DFT results

compound & symmetry & system & method & remark & magnetic moment [μB/atom] & measured \\
\hline
CuMn2AlO6 & Ibca & - & r2SCAN+U & - & 0.60 & - \\
sulvanite-type copper niobium sulfide & - & - & HSE06+D3 & - & 0.00 & - \\
La2AgZn & P4/mmm & - & r²SCAN & - & 0.08 & - \\
defect chalcopyrite manganese selenogallate & - & - & LDA & - & 0.71 & - \\
Li3CrTi4N8 & C2/m & - & PBEsol & the magnetic order is undecided & 0.01 & - \\
FeInGaF6 & C2 & - & r2SCAN+U & - & 0.44 & - \\
CrAl2 & Pnma & alternating spin-up and spin-down (010) planes & PBEsol & - & 0.00 & - \\
GaSn2O3(BO3) & P21/c & - & r2SCAN+rVV10 & - & 0.00 & - \\
MgGa2TiO6 & P63mc & - & r²SCAN & - & 0.00 & - \\
Zr4TlC2Bi3 & R-3m & - & r²SCAN & - & 0.00 & - \\
Cs7LiPt4Br8Cl16 & P-4m2 & - & HSEsol & - & 0.00 & - \\
FeNi4Al3 & Cmmm & - & HSE06 & not the ground state & 0.59 & - \\
EuYPd6 & P4/mmm & - & r²SCAN & the magnetic order is undecided & 0.00 & - \\
Sr3CaCoO6 & R-3c & - & r2SCAN+U & - & 0.09 & - \\
CaLaAl3S7 & P21 & - & HSE06 & - & 0.00 & - \\
FeOsO4 & I41md & - & r2SCAN+U & - & 0.00 & - \\
MnFePt2 & Cmmm & - & r²SCAN & - & 0.00 & - \\
KCa2LaF8 & P4/mmm & - & r²SCAN & - & 0.00 & - \\
Mg2VO4 & I41/amd & - & r2SCAN+U & the magnetic order is undecided & 0.14 & - \\
VPO5 & P-1 & - & r²SCAN & - & 0.00 & - \\
BaCo2O3 & Cmc21 & - & r2SCAN+U & - & 0.00 & - \\
Ca2CuF8 & C2/m & +3% (010) biaxial strain & LC-ωPBE & - & 0.09 & - \\
CoAu8 & I4/mmm & - & r²SCAN & - & 0.00 & - \\
L10 CoPt & P4/mmm & 120° spiral magnetic order & AM05 & - & 0.00 & CoPt (P4/mmm): net moment = 1.2 μB/atom \\
Hf6InSn & Pm-3 & - & r²SCAN & - & 0.10 & - \\
Co3GeSi & Cmcm & alternating spin-up and spin-down (100) planes & WC & - & 0.00 & - \\
Sr2RhHfO6 & P21/c & - & r²SCAN & - & 0.10 & - \\
cryolite-type trisodium hexafluoromanganate & - & - & r2SCAN+U & - & 0.40 & - \\
V2MnRu3 & P4/mmm & - & r²SCAN & - & 0.00 & - \\
CrPt4CoP & P4/mmm & - & r²SCAN & - & 0.75 & - \\
Sc3MgN & Cm & - & r²SCAN & - & 0.14 & - \\
TiFe2Al & P4/mmm & - & r2SCAN-L & - & 0.13 & TiFe2Al (phase not stated): saturation moment per atom = 0.0275 μB (4.2 K) \\